{"compound": "In3GaP4", "space_group": "P-43m", "experiment": "In0.75Ga0.25P (P63mc): band gap = 1.6 eV (nanostructure, 10 K, photoluminescence assigned to band-to-band emission)", "method": "r²SCAN", "band gap at 300 K in r2SCAN [eV]": 1.08}
{"compound": "CuAu2F8", "space_group": "P21/c", "method": "r2SCAN+U", "site moments (Cu) [μB]": 0.81}
{"compound": "Mg7Pd2In2", "space_group": "Immm", "method": "r²SCAN", "shear modulus [GPa]": 26.9, "Young's modulus [GPa]": 70.2, "Poisson ratio": 0.30, "density [g/cm³]": 4.61, "hydrostatic bulk modulus [GPa]": 58.6, "universal anisotropy index": 1.3}
{"compound": "sarcopside-type cobalt(II) phosphate", "experiment": "Curie-Weiss temperature = -20 K (magnetic susceptibility)", "method": "r2SCAN+U", "Curie Weiss temperature [K]": -34}
{"compound": "LiBO2 (lithium metaborate)", "space_group": "R-3m", "experiment": "LiBO2 (P21/c): optical gap = 7.56 eV (vacuum-UV transmission cutoff)", "method": "HSE", "calculated least direct gap [eV]": 6.30}
{"compound": "NaLuO2", "space_group": "R-3m", "method": "r²SCAN", "lattice thermal conductivity in its best direction at 300 K by the Boltzmann equation in r2SCAN [W/(m K)]": 13.82}
{"compound": "LiAlTe2 (lithium aluminum telluride)", "space_group": "P-3m1", "method": "GGA-PBEsol", "bulk modulus [GPa]": 41}
{"compound": "CoGe (cobalt monogermanide)", "space_group": "Pnma", "system": "(100) face, 8.0-Å-thick slab", "method": "r²SCAN", "work function [eV]": 4.8}
{"compound": "BaSm2Ti3O10", "space_group": "Cmcm", "method": "r²SCAN", "remark": "4f levels left out", "gap slope with pressure [meV/GPa]": 4.0, "calculated gap slope with log volume [eV]": -0.57, "calculated least direct gap slope with log volume [eV]": -0.46, "hydrostatic bulk modulus [GPa]": 142}
{"compound": "La2Ni3/Ga2AsSb(001) Schottky junction", "method": "r2SCAN with HSE06 band edges", "remark": "this method failed its lab check", "electron barrier [eV]": -0.19, "hole barrier [eV]": 0.60}
{"compound": "Pt5Rh", "space_group": "P-62m", "method": "SCAN+rVV10", "calculated band gap [eV]": 0.0}
{"compound": "AuSn2", "space_group": "Pnnm", "method": "r²SCAN", "mean Bader charge (Au) [e]": -1.00, "mean Bader charge (Sn) [e]": 0.50}
{"compound": "Ba2Pt6ZnB", "space_group": "R-3m", "method": "r²SCAN", "interband ε2 (0.5 eV)": 28, "interband ε2 (0.75 eV)": 20, "interband ε2 (1 eV)": 24, "interband ε2 (1.25 eV)": 27, "interband ε2 (1.5 eV)": 26, "interband ε2 (2 eV)": 19}
{"compound": "CuAl2Cr3S8", "space_group": "R3m", "method": "r²SCAN", "vibrational free energy (50 K) [meV/atom]": 49, "vibrational free energy (100 K) [meV/atom]": 47, "vibrational free energy (200 K) [meV/atom]": 37, "vibrational free energy (298 K) [meV/atom]": 17, "vibrational free energy (600 K) [meV/atom]": -82, "vibrational free energy (1000 K) [meV/atom]": -273}
{"compound": "SrBiO2(NO3)", "space_group": "Cm", "method": "r²SCAN", "mean Bader basin volume (Sr) [Å³]": 17.1, "mean Bader basin volume (Bi) [Å³]": 23.3, "mean Bader basin volume (N) [Å³]": 6.0, "mean Bader basin volume (O) [Å³]": 14.7}
{"compound": "HgCdGeSe4", "space_group": "I-4", "method": "r2SCAN+rVV10", "volume [Å³/atom]": 26}
{"compound": "Pt2Ni(100)", "space_group": "I4/mmm", "system": "5.4-Å-thick slab", "method": "PBEsol+DMFT", "largest lasting moment of a d shell in the paramagnet [μB]": 0.754, "largest instantaneous moment of a d shell [μB]": 1.085}
{"compound": "Co3Ir", "space_group": "I4/mmm", "method": "r²SCAN", "width of hyperbolic range [eV]": 0.00, "mean interband ε2 from 800 to 2500 nm": 39}
{"compound": "Y6Sn2BiTe3", "space_group": "C2/m", "method": "r2SCAN+rVV10", "states at Fermi level with spin-orbit coupling [per eV per atom]": 0.21}
{"compound": "Fr2AgCl6", "space_group": "Fm-3m", "system": "at 1.5 GPa", "method": "r²SCAN", "lattice constant a [Å]": 10.10, "density [g/cm³]": 4.944, "mean distance to the nearest neighbour [Å]": 2.685, "shortest distance from Cl to its first shell of neighbours [Å]": 2.431, "longest distance from Cl to its first shell of neighbours [Å]": 2.431, "change in volume [%]": -8.397}
{"compound": "AgBi2CuO2Se2", "space_group": "P-4m2", "system": "electrons as charge carriers", "method": "HSE06 + spin-orbit coupling", "highest power factor over relaxation time (with a coefficient of at least 100 microvolt per K, 300 K) [×10¹⁰ W/(m K² s)]": 2.5, "highest power factor over relaxation time (with a coefficient of at least 100 microvolt per K, 600 K) [×10¹⁰ W/(m K² s)]": 10, "highest power factor over relaxation time (with a coefficient of at least 100 microvolt per K, 900 K) [×10¹⁰ W/(m K² s)]": 26}
{"compound": "C5H5Br2N", "space_group": "Pca21", "system": "at 4.5 GPa", "experiment": "C5H5Br2N (Pca21) at ambient pressure: volume = 13.58 Å³/atom (297 K, diffraction)", "method": "PET-MAD-S 1.6+D3(BJ) (machine-learned potential)", "volume [Å³/atom]": 11}
{"compound": "LaAlIrO6", "space_group": "P-31c", "system": "at T = 600 K", "method": "r²SCAN", "median free path (heat carriers) [nm]": 8.0, "median speed (heat carriers) [km/s]": 2.7, "median lifetime (heat carriers) [ps]": 3.3}
{"compound": "V2PtGe", "space_group": "P4/mmm", "method": "r²SCAN", "mean interband ε2 from 800 to 2500 nm": 34}
{"compound": "α-magnesium pyrovanadate", "system": "antisite Mg on the vanadium sublattice (Mg(V)), Wyckoff 4e, x = 0.36, y = 0.74, z = 0.03", "method": "r2SCAN with HSE06 band edges", "remark": "further charges may be stable", "unpaired electrons (charge +2)": 1, "unpaired electrons (charge +1)": 0.00, "unpaired electrons (charge 0)": 1, "unpaired electrons (charge -2)": 1, "unpaired electrons (charge -3)": 0.00}
{"compound": "Hf2TaTi3N6", "space_group": "R32", "method": "GGA-PBEsol", "volume [Å³/atom]": 10}
{"compound": "SrMgPF", "space_group": "P-3m1", "method": "r²SCAN", "formation energy [eV/atom]": -2.3}
{"compound": "Ba2PbB6O12", "space_group": "R-3", "method": "r²SCAN", "hole mass (in the ab plane) [m_e]": 2.0, "hole mass (along c) [m_e]": 7.5}
{"compound": "Pb2YSbO6", "space_group": "R3", "method": "r²SCAN", "formation energy [eV/atom]": -2.1}
{"compound": "Y2Ti2Ge2N", "space_group": "I4/mmm", "method": "r²SCAN", "volume [Å³/atom]": 18}
{"compound": "ScTaO4", "space_group": "I41/amd", "method": "HSE06+BSE", "binding energy of the lowest direct exciton [eV]": 0.499, "refractive index at 589 nm with excitons": 2.167}
{"compound": "Hg2SnSe4", "space_group": "I-4", "method": "r2SCAN+rVV10", "distance to the next valence band [eV]": 0.00}